{"formula": "tetragonal BiOCl(001) on a tetragonal BiOF(001) substrate", "xc": "r2SCAN+rVV10", "interface separation energy [J m⁻²]": 0.373, "minimum atom–atom distance between film and substrate [angstrom]": 3.31, "interface dipole Δ [eV]": -0.0372}
{"formula": "Mo6O24Rb8Th", "sg": "C2/c", "xc": "r²SCAN", "number of electrons in occupied 4p states per Rb atom": 6.0, "barycentre of the filled part of the Rb 4p band referenced to the valence band edge Ev [eV]": -8.06, "number of electrons in occupied 6d states per Th atom": 1.3, "barycentre of the filled part of the Th 6d band referenced to the valence band edge Ev [eV]": -2.78, "number of electrons in occupied 5f states per Th atom": 0.6, "barycentre of the filled part of the Th 5f band referenced to the valence band edge Ev [eV]": -1.63}
{"formula": "GaIn7Mg4", "sg": "P-1", "xc": "r²SCAN", "ratio of absorption cross-section to particle volume for a small sphere suspended in water at wavelengths of 400 to 700 nm [μm²/μm³]": 3.9, "ratio of absorption cross-section to particle volume for a small sphere suspended in water at wavelengths of 700 to 1350 nm [μm²/μm³]": 1.2}
{"formula": "Po2Ru", "sg": "Pa-3", "xc": "HSE", "theoretical band gap Eg [eV]": 0.6}
{"formula": "GaLa5Sn2", "sg": "I4/mcm", "xc": "r²SCAN", "electronic DOS at the Fermi energy [per eV per atom]": 0.79}
{"formula": "cubic PbTe(111) grown on orthorhombic InS(010)", "xc": "r2SCAN+rVV10 with HSE06 band edges", "valence band discontinuity ΔEv (positive if higher in PbTe) [eV]": 0.79}
{"formula": "ScTi2Sn", "sg": "Cmcm", "xc": "r²SCAN", "⟨V_Bader⟩(Sc) [Å3]": 13.0, "⟨V_Bader⟩(Ti) [Å3]": 15.7, "⟨V_Bader⟩(Sn) [Å3]": 36.4}
{"formula": "BeCdS2", "sg": "Pna21", "case": "antisite cadmium on the sulfur sublattice, site 4a at 0.05 0.6 0.66", "xc": "r2SCAN with HSE06 band edges", "remark": "further charges may be stable", "(+/2+) CTL above the VBM [eV]": 2.16, "(+/2+) CTL below the CBM [eV]": 1.43, "(0/+) CTL above the VBM [eV]": 2.54, "(0/+) CTL below the CBM [eV]": 1.05, "(-/0) CTL above the VBM [eV]": 3.19, "(-/0) CTL below the CBM [eV]": 0.41}
{"formula": "C18H12CuN2O2", "sg": "P21/c", "xc": "r2SCAN+rVV10 shifted to the HSE06 gap", "refractive index extrapolated to infinite wavelength": 1.99, "high-frequency dielectric constant": 3.97, "refractive index at 589 nm": 2.15, "zero-frequency electronic birefringence Δn(0)": 0.345, "Δn(589 nm)": 0.378, "direct absorption edge (α = 1 μm⁻¹) [eV]": 2.36}
{"formula": "CuPd3Zn2", "sg": "P4/mmm", "xc": "r²SCAN", "11 component of the elastic stiffness tensor in Voigt notation [GPa]": 208, "12 component of the elastic stiffness tensor in Voigt notation [GPa]": 131, "13 component of the elastic stiffness tensor in Voigt notation [GPa]": 161, "33 component of the elastic stiffness tensor in Voigt notation [GPa]": 167, "44 component of the elastic stiffness tensor in Voigt notation [GPa]": 93.4, "66 component of the elastic stiffness tensor in Voigt notation [GPa]": 81.9}
{"formula": "S3SeW2", "sg": "P-6m2", "case": "missing selenium atom, in the growth that favours it most", "xc": "r2SCAN+rVV10 with HSE06 band edges", "formation energy with the Fermi level at midgap [eV]": 1.61}
{"formula": "BiO9Sb3", "sg": "P21/m", "case": "tin on the bismuth site", "xc": "r2SCAN with HSE06 band edges", "(0/+) CTL above the VBM [eV]": 2.20, "(0/+) CTL below the CBM [eV]": 1.48, "(-/0) CTL above the VBM [eV]": 2.27, "(-/0) CTL below the CBM [eV]": 1.42}
{"formula": "Rb2Se3Te2", "sg": "C2/m", "xc": "r2SCAN+rVV10", "imaginary part of the dielectric constant due to interband transitions at 3 eV": 2.6, "imaginary part of the dielectric constant due to interband transitions at 5 eV": 3.3}
{"formula": "monoclinic O2Zr", "sg": "P21/c", "case": "pair made of carbon on the oxygen site and strontium on the zirconium site", "xc": "r²SCAN", "remark": "the host may rearrange around C_O(+4)", "binding energy Eb ((C_O–Sr_Zr)[2+] formed from C_O[4+] + Sr_Zr[2-], positive means attraction) [eV]": 2.29}
{"formula": "CaMg4Zn2", "sg": "P42/mnm", "xc": "r²SCAN", "imaginary part of the dielectric constant due to interband transitions at 3 eV": 6.1, "imaginary part of the dielectric constant due to interband transitions at 5 eV": 2.4}
{"formula": "Ba2PbS3", "sg": "P-3m1", "case": "P-3m1 order with 17% unlike pairs", "xc": "CAM-B3LYP", "theoretical band gap Eg [eV]": 4.5}
{"formula": "CuInIrTi", "sg": "F-43m", "case": "+0.8% biaxial strain in the (111) plane", "xc": "MACE-MPA-0 (machine-learned potential)", "average volume per atom [Å³/atom]": 16}
{"formula": "Bi3Mn2O14Sb3", "sg": "R-3m", "xc": "r2SCAN+U", "rate of change of the band gap with pressure [meV/GPa]": -11.6, "theoretical dE_g/d ln V [eV]": 1.93, "normalized volume derivative of the magnetic moment, (V/M)(dM/dV)": 0.05, "incompressibility K [GPa]": 167}
{"formula": "CaIn2SnO6", "sg": "R3", "case": "at 600 K", "xc": "r²SCAN", "κL along a [W/(m·K)]": 5.0, "κL along b [W/(m·K)]": 5.0, "κ_lat (c axis) [W/(m·K)]": 4.6}
{"formula": "a-SnO2", "case": "oxygen self-interstitial, mean over sites", "xc": "r²SCAN", "remark": "the same calculation in HSE06 failed its lab check; a learned potential made the glass", "(0/+) CTL above the VBM [eV]": 0.58, "(-/0) CTL above the VBM [eV]": 1.27, "(2-/-) CTL above the VBM [eV]": 0.75, "(2-/0) CTL above the VBM [eV]": 1.01}
{"formula": "AsMgPSi(010)", "sg": "Cc", "case": "top layer As, then Mg, from the bulk band edges", "xc": "HSE", "surface electron affinity (EA) [eV]": 3.8}
{"formula": "F3In", "sg": "R-3c", "xc": "r²SCAN", "average volume per atom [Å³/atom]": 15, "expt.": "volume 15.19 Å³/atom (diffraction)"}
{"formula": "MgO2Zn", "sg": "Pmc21", "xc": "r²SCAN", "electron effective mass along a [m_0]": 0.30, "electron effective mass along c [m_0]": 0.31, "electron effective mass along the b axis [m_0]": 0.32}
{"formula": "SbV", "sg": "Pnma", "case": "121Sb Mössbauer spectrum", "xc": "r²SCAN", "chemical isomer shift of antimony with respect to InSb [mm/s]": 1.10, "eQV_zz(Sb) [mm/s]": 6.97, "electric field gradient Vzz at Sb [×10²¹ V/m²]": -15.9, "EFG asymmetry (Sb)": 0.90}
{"formula": "Au3In2NiSn3", "sg": "P3m1", "xc": "r²SCAN", "formation energy from the elements [eV/atom]": -0.1}
{"formula": "Hg3N7Nb3Ta12", "sg": "P-31m", "xc": "r²SCAN", "theoretical band gap Eg [eV]": 0.0}
{"formula": "P4/mcc TaTe4(100) on Pnma SrZnO2(101)", "xc": "r2SCAN+rVV10 with HSE06 band edges", "remark": "this method failed a lab check: a barrier's change between two metals on one substrate", "electron Schottky barrier [eV]": 2.83, "hole Schottky barrier [eV]": 1.03}
{"formula": "Ni2Sn7Y3", "sg": "Cmmm", "xc": "r²SCAN", "CIE 1976 lightness": 80, "color coordinate a*": 1, "b* coordinate in CIELAB colour space": -1, "CIELAB chroma": 2}
{"formula": "Ni2PtRhSi2", "sg": "P4mm", "xc": "r²SCAN", "number of electrons in occupied 3p states per Si atom": 2.9, "centre of gravity of the occupied Si 3p states with respect to the Fermi energy [eV]": -4.83}
{"formula": "BiLiO6Sc2", "sg": "R3", "case": "neutral interstitial copper atom, 40-atom cell", "xc": "HSE", "theoretical width of the largest electronic gap close to EF [eV]": 2.209, "theoretical energy of the lowest unoccupied state relative to the highest occupied state [eV]": 2.209, "net μ_spin per cell [μ_B]": 1, "maximum site-projected spin moment [μ_B]": 0.736}
{"formula": "HfO7Si2Sn", "sg": "C2", "case": "indium on the tin site, in the growth that favours it most", "xc": "r2SCAN with HSE06 band edges", "ΔEf(q = +1) with the Fermi energy at the VBM [eV]": -1.72, "ΔEf(q = 0) with the Fermi energy at the VBM [eV]": 0.69, "ΔEf(q = -1) with the Fermi energy at the VBM [eV]": 2.89}
{"formula": "Gd3Sn7(110)", "sg": "Cmmm", "case": "top layer Sn, then Gd, Sn and Sn", "xc": "r²SCAN", "WF [eV]": 4.1}